First-principles data

| formula | space group | system | functional | result | expt. |
|---|---|---|---|---|---|
| CuAl2SiBS7 | P3_1 | - | DFT-HSE06 | theoretical direct gap Eg^dir 2.73 eV | - |
| Bi4V2O11 | Cm | - | DFT-r2SCAN | theoretical direct gap Eg^dir 2.92 eV; theoretical electronic band gap Eg with SOC included 2.65 eV | - |
| KSrMnO4 | P2_12_12_1 | - | DFT-HSE06 | theoretical direct gap Eg^dir 3.50 eV | - |
| Si3BP5 | Cm | - | r2SCAN+rVV10 | theoretical direct gap Eg^dir 0.24 eV | - |
| low-temperature monoclinic bismuth phosphate | - | - | DFT-HSE06 | theoretical direct gap Eg^dir 5.44 eV | - |
| ZnSnF6 | R-3 | - | DFT-r2SCAN | theoretical direct gap Eg^dir 4.65 eV; theoretical electronic band gap Eg with SOC included 4.64 eV | - |
| cubic K2SnCl6 | Fm-3m | - | r2SCAN+rVV10 | theoretical direct gap Eg^dir 2.86 eV; theoretical electronic band gap Eg with SOC included 2.84 eV | - |
| Cd2Ni(BF4)2F6 | P-3 | - | DFT-HSE06 | theoretical direct gap Eg^dir 4.15 eV; theoretical electronic band gap Eg with SOC included 4.10 eV | - |
| Sr3CoNbO7 | Cm | - | DFT-HSE06 | theoretical direct gap Eg^dir 1.99 eV | - |
| MnTh2Se5 | C2/c | - | r2SCAN+rVV10 | theoretical direct gap Eg^dir 1.54 eV; theoretical electronic band gap Eg with SOC included 1.30 eV | - |
| Ga4SbAs3 | P-43m | - | DFT-HSE06 | theoretical direct gap Eg^dir 0.83 eV | GaAs0.75Sb0.25 (alloy, F-43m): band gap = 1.08 eV (film, 300 K, photoemission) |
| inverse spinel magnesium indium oxide | Imma | - | GW (G₀W₀@r2SCAN) | theoretical direct gap Eg^dir 3.52 eV; quasiparticle weight at the valence band maximum 0.76; CBM quasiparticle weight Z 0.83; theoretical electronic band gap Eg with SOC included 3.52 eV; theoretical Eg^dir (with SOC) 3.52 eV | - |
| Tl2GaPaCl8 | P2/m | - | r2SCAN+rVV10 | theoretical direct gap Eg^dir 1.02 eV; theoretical electronic band gap Eg with SOC included 0.87 eV | - |
| Na2Mn2TiS6 | C2/m | - | DFT-HSE06 | theoretical direct gap Eg^dir 1.48 eV | - |
| KSH | P21/m | - | GW (G₀W₀@r2SCAN) | theoretical direct gap Eg^dir 5.95 eV; quasiparticle weight at the valence band maximum 0.79; CBM quasiparticle weight Z 0.85 | - |
| C16H10CdN4O4S2 | P-1 | - | DFT-HSE06 | theoretical direct gap Eg^dir 3.69 eV; theoretical electronic band gap Eg with SOC included 3.69 eV | - |
| Sr3Ga3Ge2TaO14 | P321 | - | GW (G₀W₀@r2SCAN) | theoretical direct gap Eg^dir 6.21 eV; quasiparticle weight at the valence band maximum 0.77; CBM quasiparticle weight Z 0.84; theoretical electronic band gap Eg with SOC included 6.16 eV; theoretical Eg^dir (with SOC) 6.21 eV | - |
| Na5InO4 | Pmmn | - | DFT-HSE06 | theoretical direct gap Eg^dir 3.31 eV; theoretical electronic band gap Eg with SOC included 3.29 eV; mass per unit volume 3.19 g/cc; energy relative to competing phases -16 meV per atom | - |
| Li2FeGaO4 | P2/m | - | DFT-HSE06 | theoretical direct gap Eg^dir 3.09 eV | - |
| CsReCl4 | Ama2 | - | DFT-HSE06 | theoretical direct gap Eg^dir 1.83 eV; theoretical electronic band gap Eg with SOC included 1.75 eV; theoretical Eg^dir (with SOC) 1.75 eV | - |
| Pb5Bi2S8 | P-3m1 | - | DFT-HSE06 | theoretical direct gap Eg^dir 0.93 eV; theoretical electronic band gap Eg with SOC included 0.44 eV | - |
| Zn(NO2)F3 | P6_3/m | - | DFT-HSE06 | theoretical direct gap Eg^dir 4.86 eV | - |
| cesium monofluorophosphate (Cs2PO3F) | Pnma | - | DFT-HSE06 | theoretical direct gap Eg^dir 6.28 eV; theoretical electronic band gap Eg with SOC included 6.29 eV | - |
| RbPbSbO4 | P2_1/m | - | DFT-HSE06 | theoretical direct gap Eg^dir 4.25 eV; theoretical electronic band gap Eg with SOC included 4.12 eV; theoretical Eg^dir (with SOC) 4.15 eV | - |
| Na5USe5 | C2/m | - | DFT-HSE06 | theoretical direct gap Eg^dir 2.04 eV | - |
| CaMgSe2 | Cmcm | - | r2SCAN+rVV10 | theoretical direct gap Eg^dir 2.94 eV | - |
| Bi3NbO7 | P-1 | - | DFT-HSE06 | theoretical direct gap Eg^dir 3.86 eV; theoretical electronic band gap Eg with SOC included 3.29 eV; mass per unit volume 8.40 g/cc; energy relative to competing phases 1 meV per atom | - |
| CaTiN2 | Pmmn | - | DFT-r2SCAN | theoretical direct gap Eg^dir 1.09 eV | - |
| In2SnGeBr6 | P4mm | - | DFT-HSE06 | theoretical direct gap Eg^dir 1.00 eV; theoretical electronic band gap Eg with SOC included 0.79 eV; theoretical Eg^dir (with SOC) 0.80 eV | - |
| InGaAl2N4 | I-4 | - | DFT-HSE06 | theoretical direct gap Eg^dir 3.35 eV; theoretical electronic band gap Eg with SOC included 3.34 eV; mass per unit volume 5.21 g/cc; energy relative to competing phases 66 meV per atom | - |
| LaGdAl2O6 | R32 | - | DFT-HSE06 | theoretical direct gap Eg^dir 5.89 eV; theoretical electronic band gap Eg with SOC included 5.71 eV | - |
| Na2SrGeS4 | R3c | on the r2SCAN structure | HISS | theoretical direct gap Eg^dir 4.37 eV | optical gap = 3.8 eV (at an unstated temperature, from the absorption edge) |